Simulation summary

Q: What does r2SCAN give for scandium metaphosphate (ScP3O9) [Cc]?
A: The calculated E_g^dir is 5.88 eV.

Task: estimate the HSE06 result for Pm2CeCs2Se6 [C2/m] (remark: 4f levels left out).
Answer: calculated E_g^dir 2.15 eV

Task: estimate the HSE06 result for strontium zinc oxysulfide (SrZnOS) [Cmcm].
Answer: calculated E_g^dir 3.63 eV and calculated band gap including spin-orbit coupling 3.63 eV

Task: estimate the HSE06 result for PuPaKS4 [Imma].
Answer: calculated E_g^dir 1.77 eV

Task: estimate the HSE06 result for KCmTe4 [P4/nbm].
Answer: calculated E_g^dir 0.97 eV and calculated band gap including spin-orbit coupling 0.71 eV

Q: What does r2SCAN+rVV10 give for Cs2KBi [P63/mmc]?
A: The calculated E_g^dir is 0.45 eV and the calculated band gap including spin-orbit coupling is 0.07 eV.

Q: What does r2SCAN give for CuPS3 [P42/mnm]?
A: The calculated E_g^dir is 1.52 eV.
Experiment gives it a band gap of 2.2 eV (298 K, UV-vis diffuse reflectance).

Task: estimate the HSE06 result for RhCdKF6 [Imma].
Answer: calculated E_g^dir 3.44 eV and calculated band gap including spin-orbit coupling 3.40 eV

Task: estimate the HSE06 result for HgCaNaSb [F-43m].
Answer: calculated E_g^dir 0.67 eV, calculated band gap including spin-orbit coupling 0.43 eV and calculated minimum vertical band gap in the presence of SOC 0.43 eV

Q: What does HSE06 give for ordered Mg0.5Hg0.5Cl2 [C2/m]?
A: The calculated E_g^dir is 3.79 eV, the calculated band gap including spin-orbit coupling is 3.66 eV and the calculated minimum vertical band gap in the presence of SOC is 3.76 eV.

Q: What does HSE06 give for Ca2P2Se6 [P21/c]?
A: The calculated E_g^dir is 3.22 eV.

Q: What does HSE06 give for VTaO5 [P21/c]?
A: The calculated E_g^dir is 3.62 eV, the calculated band gap including spin-orbit coupling is 3.61 eV and the calculated minimum vertical band gap in the presence of SOC is 3.61 eV.